Simulation summary

compound, symmetry, case, functional, remark, result, measured
Cu-Sn compound Cu5Sn, F-43m, "substitutional Cd on the Sn site (CdSn), 1 out of 4", DFT (PBEsol), -, substitution energy 0.26 eV, -
Bi3ScSe6 (bismuth scandium selenide), P21/m, holes, HSE06 + SOC, -, highest power factor over relaxation time (300 K) 3.8 ×10¹⁰ W/(m K² s); highest power factor over relaxation time (600 K) 7.4 ×10¹⁰ W/(m K² s); highest power factor over relaxation time (900 K) 12 ×10¹⁰ W/(m K² s), -
FePdBr4 (iron palladium bromide), I-4, -, r2SCAN+U+rVV10, -, energy above hull 92 meV/atom; density 4.75 g/cm³, -
TaNi14Zn, P4/mmm, -, r2SCAN + SOC, -, magnetic anisotropy constant 0.068 MJ/m³; magnetic anisotropy energy 0.0063 meV per magnetic atom; spin magnetisation 0.47 T, -
Rb2PdMoS4 (rubidium palladium molybdenum sulfide), Fddd, -, r2SCAN+rVV10, -, volume 26.9 Å³ per atom, -
Li3TlU2Se6 (lithium thallium uranium selenide), C2/m, -, r2SCAN+rVV10, -, "sizes of spin moments (with spin-orbit coupling, U) 1.82 μB; net spin moment (with spin-orbit coupling) 3.76 μB per formula unit", -
CsTiCl3 (cesium titanium chloride), C2/m, -, r2SCAN+U, -, bulk modulus 16 GPa, -
Ir-Zn compound IrZn3, I4/mmm, -, r2SCAN meta-GGA, -, resistivity times mean free path along worst axis 12.6 ×10⁻¹⁶ Ω m², -
K3ScNp2O9 (potassium scandium neptunium oxide), P-3m1, -, r2SCAN meta-GGA, -, electron mass (in the ab plane) 3.6 m_e; electron mass (along c) 12 m_e, -
Th-Rh-Sn compound ThRhSn, P-62m, -, r2SCAN meta-GGA, -, plasma frequency 2.15 eV; rms Fermi velocity 4.22 ×10⁵ m/s; resistivity times mean free path 48.3 ×10⁻¹⁶ Ω m²; lowest plasma frequency 1.64 eV; highest plasma frequency 2.91 eV; resistivity times mean free path along best axis 26.5 ×10⁻¹⁶ Ω m², -
Ti2GaGe3 (titanium gallium germanide), Amm2, "(010) slab, thickness t = 10.9 Å", DFT (PBEsol), -, surface energy 1.93 J/m², -
La-Pt compound La7Pt3, P63mc, "(10-10) slab, top layer La, then 2 La", r2SCAN meta-GGA, -, work function 2.56 eV, -
Rb2CuFe(CN)6, I4/mmm, -, r2SCAN meta-GGA, -, volume 17.1 Å³ per atom, Rb2CuFe(CN)6 (Fm-3m): volume 15.53 Å³/atom (diffraction)
Nb-Rh-Pt-Cu compound NbRhPtCu, I-4m2, -, r2SCAN meta-GGA, -, "electrons per atom (filled shells, Nb 4d) 4.1; band centre from the Fermi level (filled shells, Nb 4d) -3.23 eV; electrons per atom (filled shells, Rh 4d) 8.3; band centre from the Fermi level (filled shells, Rh 4d) -2.82 eV; electrons per atom (filled shells, Pt 5d) 8.9; band centre from the Fermi level (filled shells, Pt 5d) -4.12 eV", -
A-site-ordered perovskite CaCu3Mn4O12, -, -, HSE06 hybrid DFT, doubtful, theoretical widest gap near the Fermi level 1.213 eV; theoretical gap between filled and empty levels 1.213 eV; largest spin moment on one atom 2.922 μB, -
Ta4MoSe9S, R3m, -, HSE06 hybrid DFT, -, sizes of the largest moments within atomic spheres (Ta) 0.42 μB, -